* GaBAs2 (P-4m2): PBEsol shear modulus (Hill average) 67.15 GPa, Young's modulus (Hill average) 163.5 GPa, elastic constant C11 192.9 GPa, elastic constant C12 28.68 GPa, elastic constant C13 61.18 GPa
* trigonal AlInN₃Sc (P3m1), +3% uniaxial strain along [0001]: PBEsol shear modulus (Hill average) 116.6 GPa, Young's modulus (Hill average) 291.6 GPa, elastic constant C11 392.9 GPa, elastic constant C12 129.1 GPa, elastic constant C13 71.40 GPa
* zinc-blende GaSb: PBEsol shear modulus (Hill average) 30.26 GPa, Young's modulus (Hill average) 75.83 GPa, elastic constant C11 79.79 GPa, elastic constant C12 36.85 GPa, elastic constant C44 38.09 GPa, Poisson's ratio (Hill average) 0.253 [experiment: shear modulus = 34.2 GPa (isotropic average of measured elastic constants), Young's modulus = 76 GPa (sphalerite), C11 = 88.5 GPa (ZnS type, single crystal, adiabatic), C12 = 41.43 GPa (zinc blende), C44 = 44.8 GPa (single crystal, 298 K, adiabatic), Poisson's ratio = 0.248 (isotropic average of measured elastic constants)]
* O3-NaCoO2 (R-3m): PBEsol shear modulus (Hill average) 93.90 GPa, Young's modulus (Hill average) 234.0 GPa, elastic constant C11 336.9 GPa, elastic constant C12 93.27 GPa, elastic constant C13 78.72 GPa, elastic constant C33 230.9 GPa
* cubic S₃Sr₄Te (Pm3̄m): PET-OMAD-S (machine-learned potential) shear modulus (Hill average) 28.78 GPa, Young's modulus (Hill average) 71.55 GPa, highest zone-centre vibration of the computed cell 194.4 cm⁻¹, energy of mixing from SrS and SrTe in the Fm-3m structure 80.21 meV/atom, Poisson's ratio (Hill average) 0.243, longitudinal speed of sound in a polycrystal 4.557 km/s
* InGaN2 (R-3m): PBEsol shear modulus (Hill average) 91.38 GPa, Young's modulus (Hill average) 237.8 GPa, elastic constant C11 328.6 GPa, elastic constant C12 168.9 GPa, elastic constant C13 96.74 GPa
* 2H-SZn, at 10 GPa: PET-OMAD-S (machine-learned potential) shear modulus (Hill average) 31.88 GPa, Young's modulus (Hill average) 87.89 GPa, elastic constant C11 166.0 GPa, elastic constant C12 105.6 GPa, elastic constant C13 86.22 GPa, elastic constant C33 198.2 GPa [experiment: SZn (P63mc) at ambient pressure: shear modulus = 33.3 GPa (single crystal), Young's modulus = 87.3 GPa (single crystal), C12 = 66.3 GPa, C33 = 138 GPa (single crystal, ultrasonic); SZn (wurtzite (2H), P63mc) at ambient pressure: C11 = 124 GPa (single crystal, 298 K), C13 = 45 GPa (single crystal, 298 K)]
* MgCdSe2 (P3m1): PBEsol shear modulus (Hill average) 14.60 GPa, Young's modulus (Hill average) 39.89 GPa, elastic constant C11 70.86 GPa, elastic constant C12 42.82 GPa, elastic constant C13 36.39 GPa
* hcp Sc (P6₃/mmc): PET-OMAD-S (machine-learned potential) shear modulus (Hill average) 25.23 GPa, Young's modulus (Hill average) 64.49 GPa, elastic constant C11 81.87 GPa, elastic constant C12 30.79 GPa, elastic constant C13 32.78 GPa, elastic constant C33 78.96 GPa [experiment: shear modulus = 29.4 GPa (α, hcp, 300 K), Young's modulus = 75.5 GPa (hcp, polycrystal, 296 K), C11 = 99.3 GPa (295 K, measured values compiled by Hearmon), C12 = 39.7 GPa (single crystal), C13 = 29.4 GPa (hcp, single crystal, 298 K), C33 = 106.2 GPa (single crystal, 300 K)]
* cubic BrI₃Na₄ (Pm3̄m): LDA shear modulus (Hill average) 11.31 GPa, Young's modulus (Hill average) 29.00 GPa, highest zone-centre vibration of the computed cell 159.6 cm⁻¹, energy of mixing from NaI and NaBr in the Fm-3m structure 16.62 meV/atom, Poisson's ratio (Hill average) 0.282, longitudinal speed of sound in a polycrystal 3.079 km/s
* monoclinic LaO₃Sc (P2/m): SevenNet-0 (machine-learned potential) shear modulus (Hill average) 37.32 GPa, Young's modulus (Hill average) 100.1 GPa, Poisson's ratio (Hill average) 0.341, longitudinal speed of sound in a polycrystal 5.371 km/s, transverse speed of sound in a polycrystal 2.636 km/s, elastic Debye temperature 362.8 K
* rhombohedral MgO₂Zn (R3̄m), -1.6% uniaxial strain along [1-100]: PBEsol shear modulus (Hill average) 86.79 GPa, Young's modulus (Hill average) 223.9 GPa, energy relative to the unstrained cell 2.117 meV/atom, uniaxial stress, positive in tension -4.017 GPa, Poisson's ratio (Hill average) 0.290
* hexagonal AuBaSb (P6₃/mmc): PBEsol shear modulus (Hill average) 29.08 GPa, Young's modulus (Hill average) 73.43 GPa, elastic constant C11 116.4 GPa, elastic constant C12 47.85 GPa, elastic constant C13 27.93 GPa, elastic constant C33 58.87 GPa
* V3HfCN3 (P4mm): GFN1-xTB (tight binding) shear modulus (Hill average) 106.4 GPa, Young's modulus (Hill average) 274.3 GPa, elastic constant C11 407.8 GPa, elastic constant C12 147.6 GPa, elastic constant C13 115.3 GPa, elastic constant C33 386.8 GPa
* HfTiWC2 (R3m): MACE-MPA-0 (machine-learned potential) shear modulus (Hill average) 95.90 GPa, Young's modulus (Hill average) 252.6 GPa, elastic constant C11 404.1 GPa, elastic constant C12 130.2 GPa, elastic constant C13 145.8 GPa, elastic constant C33 418.3 GPa
* wurtzite AsGa: PET-OMAD-S (machine-learned potential) shear modulus (Hill average) 36.73 GPa, Young's modulus (Hill average) 92.73 GPa, energy relative to the zinc blende structure 3.83 meV/atom, Poisson's ratio (Hill average) 0.262, Vickers hardness (empirical estimate) 5.546 GPa, longitudinal speed of sound in a polycrystal 4.643 km/s [experiment: AsGa (F-43m): Young's modulus = 119 GPa (single crystal), Poisson's ratio = 0.244 (isotropic average of measured elastic constants), longitudinal speed of sound = 5.2 km/s (293 K); AsGa (phase not stated): shear modulus = 46.6 GPa (isotropic average); AsGa (zinc blende, F-43m): microindentation hardness = 721 kgf/mm² (20 g load, PMT-3 microhardness tester)]
* beta-BLuO₃: PET-OMat-S (machine-learned potential) shear modulus (Hill average) 67.84 GPa, Young's modulus (Hill average) 176.8 GPa, elastic constant C11 287.8 GPa, elastic constant C12 116.2 GPa, elastic constant C13 102.3 GPa, elastic constant C33 174.5 GPa
* cubic CNb: PET-OMAD-S (machine-learned potential) shear modulus (Hill average) 133.9 GPa, Young's modulus (Hill average) 343.7 GPa, elastic constant C11 535.1 GPa, elastic constant C12 129.5 GPa, elastic constant C44 100.8 GPa, Poisson's ratio (Hill average) 0.284 [experiment: shear modulus = 200 GPa (cubic, 293 K), Young's modulus = 580 GPa, C11 = 620 GPa (rock salt, single crystal), C12 = 200 GPa (rock salt, single crystal), C44 = 150 GPa (rock salt, single crystal), Poisson's ratio = 0.22 (experiment of Brown et al. 1966)]
* rhombohedral Al₂InN₄Sc (R3m): PET-OMat-S (machine-learned potential) shear modulus (Hill average) 126.4 GPa, Young's modulus (Hill average) 315.3 GPa, elastic constant C11 405.0 GPa, elastic constant C12 135.8 GPa, elastic constant C13 79.41 GPa, elastic constant C33 474.3 GPa
* cubic B₃InN₄ (P4̄3m): MACE-MPA-0 (machine-learned potential) shear modulus (Hill average) 99.19 GPa, Young's modulus (Hill average) 260.1 GPa, elastic constant C11 369.3 GPa, elastic constant C12 159.6 GPa, elastic constant C44 95.59 GPa, Poisson's ratio (Hill average) 0.311
* rhombohedral C₂GeSi (R3m), -1.2% biaxial strain in the (11-20) plane: PBEsol shear modulus (Hill average) 152.2 GPa, Young's modulus (Hill average) 363.9 GPa, energy relative to the unstrained cell 5.188 meV/atom, mean in-plane stress, positive in tension -5.915 GPa, Poisson's ratio (Hill average) 0.195
* antifluorite Li₂S, at 10 GPa: PBE shear modulus (Hill average) 41.25 GPa, Young's modulus (Hill average) 105.0 GPa, elastic constant C11 124.5 GPa, elastic constant C12 53.11 GPa, elastic constant C44 45.45 GPa
* In2AlAs3 (P3m1): PBEsol shear modulus (Hill average) 30.06 GPa, Young's modulus (Hill average) 77.37 GPa, elastic constant C11 106.4 GPa, elastic constant C12 40.34 GPa, elastic constant C13 34.07 GPa
* rhombohedral Ca₃Ga₃GeH₃Sn₂ (R3): PET-OMAD-S (machine-learned potential) shear modulus (Hill average) 27.02 GPa, Young's modulus (Hill average) 68.27 GPa, highest zone-centre vibration of the computed cell 1235 cm⁻¹, energy of mixing from CaGaGeH and CaGaSnH in the P3m1 structure 5.432 meV/atom, Poisson's ratio (Hill average) 0.264, longitudinal speed of sound in a polycrystal 4.199 km/s